Simulation summary

orthorhombic RhCu5 (space group #65), (1 0 0) facet, 7.3-Å-thick slab
functional: HSE06
calculated energy band gap: 0.0 eV

orthorhombic Ba2BiInS5 (space group #36)
functional: vdW-DF3-opt2
calculated energy band gap: 1.4 eV
lab value: band gap = 1.55 eV

orthorhombic BiO(IO3) (space group #29)
functional: HSE06
calculated energy band gap: 3.5 eV
lab value: optical gap = 3.27 eV (indirect, hydrothermal photocatalyst powder, UV-vis diffuse reflectance Tauc)

rhombohedral La2IrAg (space group #160), using the La2NiAg cell parameters
functional: r2SCAN+rVV10
calculated energy band gap: 0.0 eV

LiSrLa3FeO8 (space group Amm2)
functional: HSE06
calculated energy band gap: 3.2 eV

orthorhombic SrYCuS3 (space group #62)
functional: DD-r2SCANH with spin-orbit coupling
calculated energy band gap: 2.6 eV

anatase (TiO2)
functional: PBEsol
calculated energy band gap: 2.1 eV
lab value: band gap = 3.2 eV (anatase)

Pd2In2O7 (space group Fd-3m)
functional: HSE06
calculated energy band gap: 3.3 eV

tetragonal RaVSi2O7 (space group #139)
functional: HSE06
calculated energy band gap: 4.2 eV

tetragonal Hf4ZnSn (space group #123), 1:1 superlattice
functional: HSE06
calculated energy band gap: 0.0 eV

stannite CuZn2InS4
functional: HSE06
calculated energy band gap: 2.0 eV

cubic Sr6GeO8 (space group #225)
functional: r2SCAN
calculated energy band gap: 2.1 eV

monoclinic (NH4)4P2O7 (space group #15)
functional: HSE06
calculated energy band gap: 6.5 eV

hexagonal CaAl2O4
functional: HSE06
calculated energy band gap: 6.0 eV

rhombohedral AgGaTe2 (space group #160), (11-20) facet, 11.1-Å-thick slab
functional: rMS-RPBEl
calculated energy band gap: 0.3 eV
lab value: bulk AgGaTe2 (chalcopyrite, I-42d): band gap = 1.35 eV

orthorhombic Sc2WC3 (space group #55)
functional: HSE06
calculated energy band gap: 0.0 eV

monoclinic RbAgPu2Cl8 (space group #10)
functional: HSE06
calculated energy band gap: 3.4 eV

monoclinic Na6(PO4)2·H2O (space group #15)
functional: r2SCAN
calculated energy band gap: 5.4 eV

Rb2Au2Pb (space group C2/c)
functional: HSE06
calculated energy band gap: 0.0 eV

monoclinic Sc2O3, uniaxially strained by +0.75% along [001]
functional: HSE06
calculated energy band gap: 5.2 eV
lab value: unstrained Sc2O3 (cubic, Ia-3): band gap = 6.0 eV

BaAsF (space group Cmcm), -1% biaxial strain in the (001) plane
functional: HSE06
calculated energy band gap: 0.0 eV

orthorhombic Fe5B2 (space group #65), (1 0 0) facet, 5.8-Å-thick slab
functional: HSE06
calculated energy band gap: 0.0 eV

GdYS2F2 (space group P4mm)
functional: r2SCAN
calculated energy band gap: 1.8 eV

cubic Cs2KLuI6 (space group #225)
functional: HSE06
calculated energy band gap: 4.5 eV